Computed values

Formula	Space group	Case	lab value	Method	Remark	Result
δ′-NbN	P63/mmc	-	NbN (hexagonal epsilon-NbN, P63/mmc): bulk modulus = 360 GPa (powder, synchrotron XRD in diamond-anvil cell)	DFT (r2SCAN)	-	bulk elastic modulus 334 GPa
La3RhAg	Cmcm, no. 63	-	-	DFT (r2SCAN)	-	electric field gradient Vzz at Rh 11.8 ×10²¹ V/m²; EFG asymmetry parameter η at the Rh site 0.11; electric field gradient Vzz at Ag 3.05 ×10²¹ V/m²; EFG asymmetry parameter η at the Ag site 0.96
Ta4GaAl	P4/mcc	-	-	DFT (r2SCAN)	-	G 124 GPa; modulus of elasticity 307 GPa; Poisson's ratio ν 0.24; D_calc 13.4 g cm⁻³; bulk modulus under hydrostatic loading 197 GPa; elastic anisotropy index Aᵁ 0.29
InP(110) [F-43m]/CdSe(110) [F-43m] heterointerface, lattice match 2	-	-	-	r2SCAN+rVV10 with dielectric-dependent hybrid r2SCAN band edges	this method missed its lab check	hole barrier from the film into the substrate 0.61 eV; electron barrier from the substrate into the film 0.39 eV
Ca4Ni2CuC5	C2/m, no. 12	-	-	DFT (r2SCAN)	-	bulk elastic modulus 82 GPa
SbP2O6F2	P-3	-	-	r2SCAN+rVV10	-	single-crystal elastic constant C11 73.4 GPa; single-crystal elastic constant C12 5.8 GPa; single-crystal elastic constant C13 15.7 GPa; single-crystal elastic constant C33 32.1 GPa; single-crystal elastic constant C44 16.9 GPa; single-crystal elastic constant C14 -7.5 GPa
IrNb3(PO4)6	R3	-	-	DFT (r2SCAN)	-	single-crystal elastic constant C15 2.5 GPa
LiTlGe7	P-43m	(110) surface	-	DFT (r2SCAN)	-	E_surf 0.7 J/m²
ZrPtGe	F-43m, no. 216	-1.5% biaxial strain in the (001) plane	-	r2SCAN-L	-	calculated minimum vertical band gap 1.888 eV
ScZr4TiGe4	P4/m	-	-	DFT-PBEsol	-	DOS within ~0.2 eV of EF 0.965 states/eV per atom; polycrystalline shear modulus in the Voigt-Reuss-Hill approximation 81.84 GPa; Young's modulus (Voigt–Reuss–Hill average) 202.7 GPa; elastic constant C11 230.4 GPa; elastic constant C12 73.86 GPa; elastic constant C13 88.45 GPa
Eu2IrH5	I4mm	-	-	hybrid DFT (HSE06)	-	calculated minimum direct energy gap 1.03 eV
InGa5NPSb4	Pmm2, no. 25	-	-	DFT (LDA)	-	DOS within ~0.4 eV of EF 0.080 states/eV per atom